First-principles data

With PBEsol, we obtain for hexagonal Al1 W2 [P63/mmc, no. 194] an atomic volume of 15 Å^3/atom. With Stillinger-Weber (force field), we obtain for hexagonal cadmium telluride an atomic volume of 34 Å^3/atom. In the lab, CdTe (F-43m) shows a volume of 34.01 Å³/atom (diffraction). With r2SCAN, we obtain for rhombohedral B6 Ir12 La1 [R-3m, no. 166] an atomic volume of 13 Å^3/atom. With rev-vdW-DF2, we obtain for monoclinic Cl7 F1 Ge2 Sn1 [Cm, no. 8] an atomic volume of 26 Å^3/atom.